DFT results

SrAgP (P6₃/mmc), substitutional O impurity at the P site, in the growth regime where the defect forms most readily
functional: r²SCAN with HSE06 band edges
formation energy (EF = Eg/2): 3.22 eV

HfIr2Si2 (I4/mmm)
functional: DFT (r2SCAN)
Hf 5d partial density of states at the Fermi level per eV per Hf atom: 0.60
Ir 5d partial density of states at the Fermi level per eV per Ir atom: 0.24
Si 3p partial density of states at the Fermi level per eV per Si atom: 0.11

Sc₄Pt₇Ge₆ (Im-3m)
functional: DFT (r2SCAN)
magnetic moment: 0.00 μB per atom

Ru₂NiCu₅ (P3m1), (11-20) slab, 5.1 Å thick film
functional: HISS
theoretical VBM–CBM gap: 0.00 eV

K₂Te₃ (Pnma), missing K atom, in the growth regime where the defect forms most readily
functional: r²SCAN+rVV10 with HSE06 band edges
remark: further charges may be stable
formation energy (EF = Eg/2): 0.54 eV

HgSnS₂ (P4/mmm)
functional: RPA@r²SCAN
remark: doubtful: it includes the strain energy of another functional's geometry
formation energy: -0.29 eV atom⁻¹

BaRh₂P₄ (I4/mmm)
functional: DFT (r2SCAN)
ρλ along the worst axis: 25.6 ×10⁻¹⁶ Ω m²

La₈MgAg₂ (C2/m)
functional: DFT (r2SCAN)
unscreened intraband plasma energy: 2.56 eV
smallest principal Drude plasma energy ħω_p: 2.30 eV
lowest plasmon energy: 10.24 eV
localized surface plasmon resonance quality factor −ε1/ε2 at 633 nm: 0.67
fraction of incident sunlight absorbed by an opaque specimen: 32 %
visible light transmission (VLT) through a 10 nm film: 24 %

ThZr₂Sn (Cmcm)
functional: DFT (r2SCAN)
absorption cross section per particle volume (C_abs/V) for a small sphere immersed in water, 400 to 700 nm: 14 μm²/μm³
absorption cross section per particle volume (C_abs/V) for a small sphere immersed in water, 700 to 1350 nm: 4.6 μm²/μm³

MgCoO₃ (P-1)
functional: r²SCAN + SOC
magnetic anisotropy constant K: 0.71 MJ/m³
E_MCA: 0.21 meV per magnetic atom

hexagonal PtSn, biaxially strained by +0.75% in the (0001) plane
functional: hybrid DFT (HSE06)
frequency of the lowest Γ-point optical mode (negative values denote imaginary frequencies): 73.60 1/cm

Pb₅Se₅Te (C2/m)
functional: GFN1-xTB (tight binding)
frequency of the lowest Γ-point optical mode (negative values denote imaginary frequencies): 35.12 1/cm

MnNi4 (I4/m), (101) surface, ending in half a plane of Mn over Ni
functional: DFT (r2SCAN)
direction-averaged surface stress (tensile positive): 2.1 N/m

Ca2CrHfO6 (P21/c)
functional: r²SCAN+U
mean Bader charge on calcium atoms: 1.60 e
mean Bader charge on chromium atoms: 2.12 e
mean Bader charge on hafnium atoms: 2.64 e
mean Bader charge on oxygen atoms: -1.33 e

YAlO3 (Pnma), +1.2% uniaxial strain along [100]
functional: DFT-PBEsol
frequency of the lowest Γ-point optical mode (negative values denote imaginary frequencies): 129.0 1/cm
mean clamped-ion dielectric constant: 4.149
n_avg (long-wavelength limit, mean over directions): 2.037
expt.: unstrained YAlO3 (Pnma): refractive index = 1.95 (298 K, Ce-activated); unstrained YAlO3 (orthorhombic distorted perovskite (Pbnm), Pnma): electronic permittivity = 3.625 (single crystal, along b, 300 K, spectroscopic ellipsometry)

wurtz-stannite Cu₂HgSiSe₄, holes
functional: r²SCAN + SOC
remark: The undoped crystal's own electrons and holes change the coefficient by 10 μV/K or more up to 10¹⁹ per cm³ at 600 K and up to 10²⁰ at 900 K, and the second set's often at heavier doping and lower temperature too. Those values, of which some even have their sign reversed, hang on the gap, and on giving electrons and holes the same relaxation time. r2SCAN usually makes a gap too narrow. HSE06 gives these bands a gap of 1.01 eV
maximum power factor divided by relaxation time at 300 K with a Seebeck coefficient magnitude of at least 100 μV/K: 8.4 ×10¹⁰ W/(m K² s)

Ag3Bi3TiSe8 (R-3m)
functional: r²SCAN+rVV10
principal EFG component Vzz at the Ti site: -0.171 ×10²¹ V/m²
quadrupole asymmetry parameter for titanium: 0.00
absolute value of eQV_zz/h at the titanium nucleus: 1.02 MHz
Ti NQR frequency ν_NQR (highest line): 0.218 MHz

ScVIr₂Sb₂ (Pmn2₁)
functional: DFT (r2SCAN)
theoretical VBM–CBM gap: 0.36 eV

HfS₂ (Fd-3m)
functional: GW (G0W0@r²SCAN)
theoretical VBM–CBM gap: 1.79 eV
expt.: HfS2 (hexagonal): band gap = 2.0 eV (indirect)

Al₂GeO (I-42d)
functional: MVS
DOS within ~0.2 eV of EF: 0.040 states/eV per atom

CoZnAs (P4/nmm)
functional: DFT (r2SCAN)
bulk elastic modulus: 121 GPa

ordered Mg₀.₅Cd₀.₅Se (P3m1), Se-on-Cd antisite
functional: r²SCAN+rVV10 with HSE06 band edges
remark: further charges may be stable
0–0 transition energy for electron capture starting from charge state +1: 1.65 eV
relaxation energy for electron capture in charge state +1: 0.60 eV
average phonon energy for electron capture in charge state +1: 22 meV
Huang–Rhys factor S (lower bound, electron capture, q = +1): 27.5
classical ΔEb for nonradiative electron capture at charge +1: 0.46 eV
emission peak energy for radiative electron capture in charge state +1: 1.05 eV

Ta₂Nb₃Ru₂ (C2/m)
functional: DFT (r2SCAN)
average QTAIM atomic volume of Ta: 15.6 Å^3
average QTAIM atomic volume of Nb: 15.5 Å^3
average QTAIM atomic volume of Ru: 19.3 Å^3

ordered Hf₀.₅Zr₀.₅O₂ (P2₁), substitutional S impurity at the O site, site at 0.43 0.14 0.37, multiplicity 2, Wyckoff letter a
functional: hybrid DFT (HSE06)
remark: further charges may be stable
trap level Et − Ev (−1/−2): 5.43 eV
trap depth Ec − Et (−1/−2): 0.30 eV